How well do first-principles methods describe IrS2 (Pnma)?

### Volume
| source | value | notes |
|---|---|---|
| HSE06+D3 | 15.96 Å³/atom | calculated |
| PET-OMATPES (a learned potential that was trained on r2SCAN), at its own relaxed structure and not DFT's | 16.83 Å³/atom | calculated |
| PET-OMat (a learned potential that was trained on PBE), at its own relaxed structure and not DFT's | 17.13 Å³/atom | calculated |
| MS2 | 16.67 Å³/atom | calculated |
| r2SCAN meta-GGA | 16.83 Å³/atom | calculated |
| PBE0 | 16.52 Å³/atom | calculated |
| PBE+D3(BJ) | 16.55 Å³/atom | calculated |
| DFT (PBE) | 17.11 Å³/atom | calculated |
| vdW-DF-cx | 16.62 Å³/atom | calculated |
| r2SCAN-L | 17.11 Å³/atom | calculated |
| DFT-LDA | 16.17 Å³/atom | calculated |
| r2SCAN+D4 | 16.64 Å³/atom | calculated |
| optB86b-vdW | 16.86 Å³/atom | calculated |
| DFT (PBEsol) | 16.46 Å³/atom | calculated |
| lab | 16.54 Å³/atom | diffraction |

### Band gap
| source | value | notes |
|---|---|---|
| HISS, on the r2SCAN structure | 1.35 eV | calculated |
| r2SCAN, corrected for spin-orbit coupling | 0.63 eV | calculated |
| mBJ, on the r2SCAN structure | 0.80 eV | calculated |
| PBE0 | 2.09 eV | calculated |
| GW (G0W0 from r2SCAN) | 1.01 eV | calculated |
| HSE06 hybrid DFT | 1.13 eV | calculated |
| DFT (PBE) | 0.48 eV | calculated |
| PBEsol-1/2, on the r2SCAN structure | 0.57 eV | calculated |
| revTPSS | 0.56 eV | calculated |
| vdW-DF-cx | 0.51 eV | calculated |
| PBE0, on the r2SCAN structure | 1.81 eV | calculated |
| r2SCAN meta-GGA | 0.62 eV | calculated |
| r2SCAN+rVV10 | 0.63 eV | calculated |
| G0W0 from PBE, on the r2SCAN structure | 0.98 eV | calculated |
| lab | 0.9 eV | optical gap, 298 K |

### Density
| source | value | notes |
|---|---|---|
| r2SCAN meta-GGA | 8.43 g/cm³ | calculated |
| PBE+D3(BJ) | 8.573 g/cm³ | calculated |
| r2SCAN+rVV10 | 8.52 g/cm³ | calculated |
| lab | 8.43 g/cm³ | 298 K |

### Formation energy
| source | value | notes |
|---|---|---|
| PBE+D3 | -0.482 eV/atom | calculated |
| HSE06 hybrid DFT | -0.558 eV/atom | calculated |
| BLYP | -0.359 eV/atom | calculated |
| r2SCAN+rVV10 | -0.531 eV/atom | calculated |
| PBE0 | -0.575 eV/atom | calculated |
| DFT-LDA | -0.561 eV/atom | calculated |
| rev-vdW-DF2 | -0.474 eV/atom | calculated |
| B3LYP | -0.5 eV/atom | calculated |
| revPBE | -0.314 eV/atom | calculated |
| r2SCAN meta-GGA | -0.52 eV/atom | calculated |
| DFT (PBEsol) | -0.508 eV/atom | calculated |
| r2SCAN0 | -0.648 eV/atom | calculated |
| HSEsol | -0.628 eV/atom | calculated |
| DFT (PBE) | -0.411 eV/atom | calculated |
| lab | -144.8 kJ/mol, or -0.5003 eV/atom | formation enthalpy, 298 K |
| lab | -138 kJ/mol, or -0.4768 eV/atom | formation enthalpy |

### Cohesive energy
| source | value | notes |
|---|---|---|
| RPA, on the r2SCAN structure | 4.69 eV/atom | calculated |
| r2SCAN+rVV10 | 5.11 eV/atom | calculated |
| r2SCAN meta-GGA | 4.86 eV/atom | calculated |
| lab | 4.77 eV per atom | - |